Q: What does r2SCAN+U give for Fr2Ti2O5 (C2/m)?
A: The rms displacement of O along the a axis at 298 K is 0.102 Å, the r.m.s. amplitude of vibration of oxygen parallel to the b axis at 298 K is 0.102 Å and the r.m.s. amplitude of thermal vibration of O along the c-axis at T = 298 K is 0.120 Å.

Task: estimate the r2SCAN+rVV10 result for CaSnSe3 (R-3) (T/K = 600).
Answer: phonon thermal conductivity 1.3 W/m·K, κ_lat without phonon-isotope scattering 1.3 W/m·K, lattice thermal conductivity of a polycrystal with 100 nm grains 1.0 W/m·K, phonon thermal diffusivity 0.84 mm²/s, isochoric volumetric heat capacity 1.50 MJ/(m³ K) and anharmonic linewidth/frequency (heat-capacity-weighted, %) 5.3

Task: estimate the DFT (r2SCAN) result for G-phase MnAl12.
Answer: logarithmic derivative of the magnetic moment with respect to volume 3.96 and bulk modulus of elasticity 81.4 GPa

Q: What does DFT (r2SCAN) give for Ti2Bi (I4/mmm)?
A: The N(EF) is 0.60 per eV per atom.

Task: estimate the hybrid DFT (HSE06) result for ZrWIr6 (P4/mmm) (remark: doubtful: it includes the strain energy of another functional's geometry).
Answer: heat of formation -0.69 eV/atom

Task: estimate the DFT (r2SCAN) result for RhCu2Al7 (P4/mnc).
Answer: ρ 4.64 g/cm^3, energy relative to competing phases 9 meV per atom, cohesive energy (E_coh) 4.24 eV/atom and electronic density of states at the Fermi level N(EF) 0.23 per eV per atom

Task: estimate the DFT (r2SCAN) result for La3Cu4Zn4 (Immm).
Answer: stiffness coefficient c11 83.1 GPa, stiffness coefficient c12 51.7 GPa, stiffness coefficient c13 58.6 GPa, stiffness coefficient c22 112 GPa, stiffness coefficient c23 65.6 GPa and stiffness coefficient c33 108 GPa

Task: estimate the HSE06 + SOC result for mobile holes (h⁺) in BaCaSn (Pnma).
Answer: S (900 K, doping 1e+18 cm⁻³) -153 μV/K, S (900 K, doping 1e+19 cm⁻³) 260 μV/K, S (900 K, doping 1e+20 cm⁻³) 287 μV/K and S (900 K, doping 1e+21 cm⁻³) 120 μV/K

Task: estimate the hybrid DFT (HSE06) result for La2GaAl2Ge (P-6m2).
Answer: calculated electronic band gap 0.00 eV

Task: estimate the DFT (r2SCAN) result for Sc3RuC4 (C2/m).
Answer: unscreened Drude plasma energy 2.76 eV, lowest principal unscreened plasma frequency 1.81 eV, lowest-energy plasmon 10.81 eV, solar absorptance of an opaque sample 54 %, luminous transmittance T_lum for a 10 nm thin film 28 % and hyperbolic window width 0.12 eV

Task: estimate the DFT (r2SCAN) result for Ta2NbCo9 (R-3m).
Answer: closest Co–Co contact distance 2.43 Å, Ta–Co nearest-neighbor distance 2.55 Å and Nb–Co nearest-neighbor distance 2.57 Å

Q: What does DFT (r2SCAN) give for Sr3Zn2Ga4 (C2/m)?
A: The calculated electronic band gap is 0.00 eV.

Task: estimate the DFT (r2SCAN) result for ScNiPt6 (Fm-3m).
Answer: bulk modulus B 229 GPa

Q: What does OFR2 give for SrPdRhGe2 (I-4m2)?
A: The density of states within about 0.4 eV of the Fermi energy is 0.604 states/eV per atom.

Task: estimate the DFT (r2SCAN) result for Ta3Cr3C (Fd-3m).
Answer: bulk modulus B 273 GPa

Q: What does DFT (r2SCAN) give for ordered CaS0.75Se0.25 (P4/mmm) (at p = 0.5 GPa)?
A: The calculated electronic band gap is 2.65 eV.

Q: What does DFT (r2SCAN) give for Sr2ScIrO6 (C2/m)?
A: The N(EF) is 0.29 per eV per atom.

Q: What does HISS give for Sr2MgAl (P4mm)?
A: The minimum optical phonon frequency ω_min at the Γ point (imaginary modes negative) is 55.36 1/cm.

Task: estimate the DFT (r2SCAN) result for ScRhSnAl4 (P4/mmm) (+1% (100) biaxial strain).
Answer: lattice parameter c 6.892 Å, ρ 4.904 g/cm^3, average nearest-neighbor distance 2.659 Å, minimum first-shell coordination distance d_min of Sc 2.996 Å, maximum distance from Sc to its first-shell neighbors 3.033 Å and (100) out-of-plane strain -0.486 %

Task: estimate the PBE0 result for layered perovskite distrontium ruthenate.
Answer: Debye temp. 504 K
Measurements on it find a Debye temperature of 465 K (300 K, from elastic constants by resonant ultrasound spectroscopy).

Task: estimate the DFT (r2SCAN) result for Ag2CrF8 (P-1).
Answer: bulk modulus B 65 GPa

Task: estimate the PBEsol+SOC result for TiNb2Pb (P42/mmc).
Answer: magnetic moment per atom 0.07 μB/atom

Q: What does DFT (r2SCAN) give for NiRuAl2 (P4/mmm)?
A: The shear modulus μ is 114 GPa, the Young's modulus E is 287 GPa, the transverse contraction ratio is 0.25, the ρ is 7.05 g/cm^3, the bulk modulus of elasticity is 194 GPa and the universal elastic anisotropy index is 0.10.

Task: estimate the DFT (r2SCAN) result for In0.66Al0.21Si0.13O1.565 glass (remark: a learned potential made the glass).
Answer: static dielectric constant ε0 12.4

Task: estimate the DFT (r2SCAN) result for Nb6MnRh (Pm-3).
Answer: stiffness coefficient c11 355 GPa, stiffness coefficient c12 97.6 GPa and stiffness coefficient c44 66.1 GPa

Q: What does DFT (r2SCAN) give for Ti3CoIr2GaAl2 (Amm2)?
A: The Vzz(Co) is 7.26 ×10²¹ V/m², the Co quadrupolar asymmetry parameter ηQ is 0.27, the magnitude of CQ(Co) is 73.8 MHz, the Co NQR frequency ν_NQR (highest line) is 15.7 MHz, the Vzz(Ga) is 5.50 ×10²¹ V/m² and the Ga quadrupolar asymmetry parameter ηQ is 0.12.

Task: estimate the hybrid DFT (HSE06) result for ordered Zr0.5Ti0.5Se2 (C2/m).
Answer: calculated electronic band gap of a single layer 0.57 eV

Task: estimate the WC result for ordered Ba0.5Sr0.5O (P-6m2).
Answer: calculated minimum vertical band gap 2.826 eV

Task: estimate the r2SCAN + SOC result for KMo3Se3 (P6_3/m) (remark: The undoped crystal's own electrons and holes change the coefficient by 10 μV/K or more up to 10²⁰ per cm³ at 300 K, up to 10²⁰ at 600 K and up to 10²⁰ at 900 K, and the second set's often at heavier doping and lower temperature too. Those values, of which some even have their sign reversed, hang on the overlap, and on giving electrons and holes the same relaxation time. r2SCAN can close a real gap. HSE06 gives these bands no gap).
Answer: ratio of electrical conductivity to relaxation time at 300 K without doping 57 ×10¹⁸ per Ω m s, ratio of electrical conductivity to relaxation time at 600 K without doping 67 ×10¹⁸ per Ω m s and ratio of electrical conductivity to relaxation time at 900 K without doping 68 ×10¹⁸ per Ω m s

Task: estimate the DFT (r2SCAN) result for Lu2Pd2In (P4/mbm).
Answer: lightness (L*) 77, a* (CIELAB colour) 0.00, colour coordinate b* 3 and chroma in the CIE L*a*b* colour space 3

Task: estimate the DFT (r2SCAN) result for RhSbTe (P2_13) (T/K = 600).
Answer: cubic anharmonicity of the forces at classical thermal amplitudes as a percentage of the harmonic term 19, percent 4-phonon contribution to τ⁻¹ of heat-carrying phonons 10 and percentage of lattice thermal conductivity from wave-like tunnelling 3

Q: What does hybrid DFT (HSE06) give for Li2Fe2O(PO4)2F (P1)?
A: The calculated Eg^dir is 1.84 eV.